TiFeSi2 in Fm-3m, on the lattice of MnFeSi2 by PBEsol+DMFT => Sommerfeld constant 32.800 mJ/(mol K²)
Ti2CO in R3m by PBEsol+DMFT => Sommerfeld constant 2.524 mJ/(mol K²)
sulvanite-type NbCu3Te4 by r2SCAN+rVV10 => heat capacity at constant volume (50 K) 76.8 J/(mol K), heat capacity at constant volume (100 K) 142.4 J/(mol K), heat capacity at constant volume (200 K) 181.6 J/(mol K), heat capacity at constant volume (298 K) 191.2 J/(mol K), heat capacity at constant volume (600 K) 197.6 J/(mol K), heat capacity at constant volume (1000 K) 198.4 J/(mol K)
GaIn3Rh3 in R-3m by r2SCAN => energy above the ground-state hull 83 meV/atom, energy of cohesion 4.23 eV per atom, DOS at E_F 0.56 per eV per atom, bare linear specific-heat coefficient γ_b 9.31 mJ/(mol K²), ρ 9.73 g/cm³
Mo3C2H in P63/mmc by r2SCAN, harmonic, at constant volume => harmonic phonon specific heat C_ph at 298 K using the r2SCAN functional 99.0 J/(mol K)
Cu3Pt2Ba in P6/mmm by r2SCAN => energy above the ground-state hull 130 meV/atom, energy of cohesion 4.49 eV per atom, DOS at E_F 0.26 per eV per atom, bare linear specific-heat coefficient γ_b 3.66 mJ/(mol K²), ρ 11.13 g/cm³, SOC-corrected formation energy -0.285 eV per atom
S-Ga-Si-Ge glass (20 at.% Ga, 16 at.% Si and 14 at.% Ge, balance S) by r2SCAN+rVV10 (remark: a learned potential made the glass) => vibrational entropy at 300 K 3.51 k_B per atom, zero-point energy per atom 44.3 meV/atom
InMg2SbN4 in Pmn21 by r2SCAN => vibrational contribution to the entropy at 50 K 8.0 J/(mol K), vibrational contribution to the entropy at 100 K 32.0 J/(mol K), vibrational contribution to the entropy at 200 K 88.0 J/(mol K), vibrational contribution to the entropy at 298 K 140.0 J/(mol K), vibrational contribution to the entropy at 600 K 256.8 J/(mol K), vibrational contribution to the entropy at 1000 K 352.8 J/(mol K)
D019 InNi3, biaxial ε_∥ = +1.5%, (11-20) plane by PBEsol+DMFT => Sommerfeld constant 25.332 mJ/(mol K²) [experiment: InNi3 (P63/mmc): Sommerfeld coefficient = 51.6 mJ/(mol K²) (with the phonons' share taken from Ni₃Sn, at a low temperature, from the heat capacity, on a sintered polycrystal)]
CuAsF7 in Imma by r2SCAN => vibrational contribution to the entropy at 50 K 30.6 J/(mol K), vibrational contribution to the entropy at 100 K 73.8 J/(mol K), vibrational contribution to the entropy at 200 K 152.1 J/(mol K), vibrational contribution to the entropy at 298 K 216.9 J/(mol K), vibrational contribution to the entropy at 600 K 353.7 J/(mol K), vibrational contribution to the entropy at 1000 K 462.6 J/(mol K)
Mn2HfAs2 in I4/mmm by PBEsol+DMFT => Sommerfeld constant 13.695 mJ/(mol K²)
Ca3Ge3Mo2O12 in Ia-3d by r2SCAN+U => vibrational contribution to the entropy at 50 K 14 J/(mol K), vibrational contribution to the entropy at 100 K 74 J/(mol K), vibrational contribution to the entropy at 200 K 226 J/(mol K), vibrational contribution to the entropy at 298 K 360 J/(mol K), vibrational contribution to the entropy at 600 K 656 J/(mol K), vibrational contribution to the entropy at 1000 K 898 J/(mol K)